Calculations on Nb (uniaxial strain ε = -1.5% along [001]) with PBEsol+DMFT yield an electronic heat capacity coefficient γ of 3.872 mJ/(mol K²). In experiments on Nb (Im-3m), the Sommerfeld coefficient is 7.6 mJ/(mol K²) (below 10 K, by thermal relaxation calorimetry, on a single crystal).